Computed values

| formula | space group | system | method | result | measured |
|---|---|---|---|---|---|
| SrCaAu4 | Immm | - | r²SCAN | modulus of rigidity 19.2 GPa; elastic modulus 52.3 GPa; negative ratio of transverse to axial strain 0.36; crystal density 10.5 g/cm3; modulus of hydrostatic compression 54.7 GPa; elastic anisotropy index Aᵁ 1.1 | - |
| strontium calcium vanadium fluoride SrCaVF₆ | P-31c | (10-12) slab, 2 F termination above F, from the bulk band edges | r2SCAN+U | surface EA 1.44 eV | - |
| C₁₀H₁₀Br₂Cu₂N₂ | P-1 | - | r2SCAN+rVV10 | formation energy relative to the convex hull 198 meV/atom; cohesive energy 4.77 eV per atom; crystal density 2.69 g/cm3 | - |
| rutile hafnium oxide | P4₂/mnm | - | r2SCAN + SOC | SOC-induced valence-band spin splitting 0.00 meV; spin-splitting coefficient α_VB 0.00 eV Å; spin splitting Δ_CB 0.00 meV; linear spin-splitting coefficient of the conduction band 0.00 eV Å | - |
| lead dysprosium oxide PbDy₂O₂ | I4/mmm | - | r²SCAN | modulus of rigidity 35 GPa; elastic modulus 89 GPa | - |
| yttrium cobalt silicide YCo₃Si₂ | Imma | - | r²SCAN | Im ε_inter at ħω = 3 eV 11; Im ε_inter at ħω = 5 eV 9.7 | - |
| intermetallic Ti₂PtAuAl₂ | P-6m2 | - | r²SCAN | g(E_F) 0.43 per eV per atom | - |
| intermetallic Mg₂Co₃ | C2/m | - | r²SCAN | number of electrons outside the atoms per formula unit 0.03 | - |
| AlVTe₂O₈ | P2₁/c | on the r2SCAN+rVV10 structure | r2SCAN0 | calculated E_g (direct) 4.90 eV | band gap = 2.9 eV (UV-vis diffuse reflectance) |
| barium protactinium plutonium arsenide Ba₃Pa₂PuAs₆ | C2/m | - | r2SCAN+rVV10 | formation energy per atom -1.37 eV per atom | - |
| cobalt orthovanadate (Co₃V₂O₈) | Cmc2₁ | - | HSE06 | largest magnitude of the magnetisation integrated over one Co-centred atomic sphere 2.61 μB | - |
| indium hafnium zirconium nitride InHfZr₄N₄ | Cm | - | PET-OMAD-S (machine-learned potential) | cell volume per atom 14.3 Å³/atom | - |